Calculated properties

[r²SCAN] AlInCu2Se4 in #82: largest longitudinal e = 0.13 C/m², largest longitudinal d = 1.8 pC/N, largest shear d = 3.6 pC/N, size of hydrostatic d = 0.0 pC/N, largest longitudinal g = 18.1 mV m/N, largest thickness coupling k2 = 0.2 %
[the study of a defect (r2SCAN, along one configuration coordinate)] forsterite (dimagnesium silicate), boron incorporated on the silicon sublattice: width of the defect's emission band at half its height, at 300 K = 0.89 eV, defect's Huang-Rhys factor = 18.8
[r²SCAN] GdTaO4 (gadolinium orthotantalate) in #36: largest spin moment within a sphere = 6.85 μB, mean spin splitting in the top 1 eV of filled states = 0.017 eV, mean spin splitting in the bottom 1 eV of empty states = 0.006 eV, best other order less best altermagnet = 0.0 meV per magnetic atom
[PBEsol] Ti3Al in I4/mmm (remark: without LO-TO splitting): highest zone-center phonon = 331 cm⁻¹
[r2SCAN+rVV10 on a learned potential's paths] 1T-platinum(IV) selenide in #164, selenium vacancy (Va_Se) diffusion, path: the easiest that leads in all three directions: migration barrier in all three directions = 3.18 eV
[G0W0+BSE] ScGaF6 in Fm-3m, on the lattice of ScAlF6: binding energy of the lowest direct exciton = 3.012 eV, energy of the lowest bright exciton = 9.726 eV, refractive index at 589 nm with excitons = 1.450
[r2SCAN+U] YBiFe6B8O24 in #3: bulk modulus = 180 GPa
[r2SCAN+U] RuTi2O6 in #14: density = 5.14 g/cm³, energy above competing phases = 27 meV/atom
[r²SCAN] Fe3W in #71: states at the Fermi level = 0.49 per eV per atom
[HSE06] Li3N (trilithium nitride) in #176: volume = 10.2 Å³ per atom; vs measured: Li3N (P6/mmm): volume 11.36 Å³/atom (diffraction)
[r²SCAN] huntite-type yttrium gallium borate, 600 K: median free path (heat carriers) = 4.6 nm, median speed (heat carriers) = 3.1 km/s, median lifetime (heat carriers) = 1.3 ps
[r2SCAN+rVV10 and r2SCAN] AsTeS2 in #1 (remark: signs depend on the cell's orientation): piezoelectric stress coefficient (e21) = 0.05 C/m², piezoelectric stress coefficient (e22) = 0.01 C/m², piezoelectric stress coefficient (e23) = 0.29 C/m², piezoelectric stress coefficient (e24) = 0.14 C/m², piezoelectric stress coefficient (e25) = 0.09 C/m², piezoelectric stress coefficient (e26) = 0.00 C/m²
[HSE06] Sn2CoF11 in #72: calculated least direct gap = 3.23 eV, calculated band gap with spin-orbit coupling = 3.22 eV
[r2SCAN shifted to the HSE06 gap] MnNa2GeS4 in #82: refractive index at long wavelengths = 2.06, electronic permittivity = 4.24, refractive index at 589 nm = 2.14, birefringence at long wavelengths = 0.049, birefringence at 589 nm = 0.047, Abbe number = 17
[r²SCAN] Tl2BaC2O6 in #166: electron mass (in the ab plane) = 0.71 m_e, electron mass (along c) = 1.0 m_e
[r2SCAN+D3(BJ)+SOC] RbF2 in I4/mmm, Cs substituting for Rb, 1 in 8: substitution energy = -0.27 eV